DFT results

DFT-r2SCAN run on tetragonal YbAu₂ (I4/mmm) finished: bulk modulus = 87 GPa
rev-vdW-DF2 run on cubic TiTe₂ (Pa3̄) finished: bulk modulus = 69 GPa [lab value: TiTe2 (1T, CdI2-type trigonal, P-3m1): bulk modulus = 28.6 GPa (powder, high-pressure synchrotron XRD)]